Calculated properties

## CeCuSi (P6$_3$/mmc)
LDA+U+SOC results
DOS within ~0.2 eV of E$_F$: 2.768 states/eV per atom
largest on-site spin moment: 0.472 Bohr magnetons
largest orbital moment magnitude on any atom: 0.322 Bohr magnetons
experiment: ordered moment = 1.25 μB (polycrystal, for Ce, 2.5 K, neutron powder diffraction)

## Zr3VCN3 (P4/mmm)
PBEsol results
remark: not the ground state
DOS within ~0.2 eV of E$_F$: 0.484 states/eV per atom
electron spin polarization in an energy window around E$_F$: 30.76 %
G$_{Hill}$: 171.5 GPa
VRH Young's modulus: 421.4 GPa
single-crystal elastic constant C11: 542.0 GPa
single-crystal elastic constant C12: 102.8 GPa